Simulation summary

CrSbS4 in No. 12 by r²SCAN+rVV10 -> constant-volume heat capacity at 50 K 22.8 J/(mol K), constant-volume heat capacity at 100 K 66.0 J/(mol K), constant-volume heat capacity at 200 K 116.4 J/(mol K), constant-volume heat capacity at 298 K 133.2 J/(mol K), constant-volume heat capacity at 600 K 145.2 J/(mol K), constant-volume heat capacity at 1000 K 148.2 J/(mol K)
ZrOsGe in No. 189 by r²SCAN -> formation energy relative to the convex hull 21 meV per atom, E_coh 6.58 eV atom⁻¹, N(E_F) 0.44 per eV per atom, Sommerfeld parameter γ from the bare DOS at E_F 3.15 mJ/(mol K²), volumetric mass density 11.79 g/cm^3, E_form (SOC) -0.678 eV atom⁻¹
La4RuPd in No. 15 by r²SCAN -> formation energy relative to the convex hull 56 meV per atom, E_coh 4.76 eV atom⁻¹, N(E_F) 1.07 per eV per atom, Sommerfeld parameter γ from the bare DOS at E_F 15.12 mJ/(mol K²), volumetric mass density 6.67 g/cm^3
La3RuAu2 in No. 65 by r²SCAN -> formation energy relative to the convex hull 73 meV per atom, E_coh 4.77 eV atom⁻¹, N(E_F) 0.66 per eV per atom, Sommerfeld parameter γ from the bare DOS at E_F 9.36 mJ/(mol K²), volumetric mass density 9.94 g/cm^3, E_form (SOC) -0.626 eV atom⁻¹
BaSr4Au2O8 in No. 139 by r²SCAN -> 50 K vibrational entropy 42 J/(mol K), 100 K vibrational entropy 128 J/(mol K), 200 K vibrational entropy 284 J/(mol K), 298 K vibrational entropy 402 J/(mol K), 600 K vibrational entropy 640 J/(mol K), 1000 K vibrational entropy 826 J/(mol K)
La2Ni2In in No. 127 by r²SCAN -> constant-volume heat capacity at 50 K 73.0 J/(mol K), constant-volume heat capacity at 100 K 107.5 J/(mol K), constant-volume heat capacity at 200 K 120.0 J/(mol K), constant-volume heat capacity at 298 K 122.5 J/(mol K), constant-volume heat capacity at 600 K 124.0 J/(mol K), constant-volume heat capacity at 1000 K 124.5 J/(mol K)
Cd3O2S in Cc by r²SCAN -> constant-volume heat capacity at 50 K 45.6 J/(mol K), constant-volume heat capacity at 100 K 77.4 J/(mol K), constant-volume heat capacity at 200 K 115.8 J/(mol K), constant-volume heat capacity at 298 K 131.4 J/(mol K), constant-volume heat capacity at 600 K 144.6 J/(mol K), constant-volume heat capacity at 1000 K 147.6 J/(mol K)
LiTaTeO6 in No. 146 by r²SCAN -> 50 K vibrational entropy 6.3 J/(mol K), 100 K vibrational entropy 29.7 J/(mol K), 200 K vibrational entropy 92.7 J/(mol K), 298 K vibrational entropy 150.3 J/(mol K), 600 K vibrational entropy 280.8 J/(mol K), 1000 K vibrational entropy 388.8 J/(mol K)
Ni5AlSb in No. 123 by r²SCAN -> formation energy relative to the convex hull 49 meV per atom, E_coh 4.47 eV atom⁻¹, N(E_F) 0.33 per eV per atom, Sommerfeld parameter γ from the bare DOS at E_F 5.46 mJ/(mol K²), volumetric mass density 8.15 g/cm^3, E_form (SOC) -0.264 eV atom⁻¹
YFe2Ge2 in No. 139, double counting: fixed, bands: pbesol, kelvin: 600 by PBEsol+DMFT at 600 K with a fixed double counting, paramagnetic -> gap in the paramagnetic DMFT spectral function 0.0 eV, DMFT mass enhancement 3.39, DMFT electronic specific heat coefficient per formula unit 57.5 mJ/(mol K²), largest persistent on-site moment along one axis in the paramagnetic DMFT solution 1.60 Bohr magnetons, maximum DMFT instantaneous local moment √⟨m_z²⟩ 2.24 Bohr magnetons [experiment: YFe2Ge2 (I4/mmm): band gap 0 eV (a metal, no gap); YFe2Ge2 (ThCr2Si2 type, I4/mmm): Sommerfeld coefficient 100 mJ/(mol K²) (heat capacity)]
Au2NiSn in R3m, +3.6% shear strain between [1-100] and [0001] by PBEsol+DMFT -> Sommerfeld coefficient γ 7.080 mJ/(mol K²)
La2CuAg in No. 38 by r²SCAN -> formation energy relative to the convex hull 33 meV per atom, E_coh 3.84 eV atom⁻¹, N(E_F) 0.84 per eV per atom, Sommerfeld parameter γ from the bare DOS at E_F 7.88 mJ/(mol K²), volumetric mass density 6.90 g/cm^3
amorphous Fe80B8Si7P5 by r²SCAN (remark: a learned potential made the glass) -> vibrational entropy at 300 K 3.19 k_B per atom, energy of zero-point motion 43.9 meV per atom
K2S in No. 225 by r²SCAN+rVV10 -> 50 K vibrational entropy 14.1 J/(mol K), 100 K vibrational entropy 44.1 J/(mol K), 200 K vibrational entropy 87.9 J/(mol K), 298 K vibrational entropy 116.4 J/(mol K), 600 K vibrational entropy 167.7 J/(mol K), 1000 K vibrational entropy 205.5 J/(mol K)
CrMo3Ru2 in No. 166, -1.2% biaxial strain in the (11-20) plane by PBEsol+DMFT -> Sommerfeld coefficient γ 8.268 mJ/(mol K²)
Sc3CoAl in P63/mmc, on the lattice of Sc3CoIn by PBEsol+DMFT -> Sommerfeld coefficient γ 12.265 mJ/(mol K²)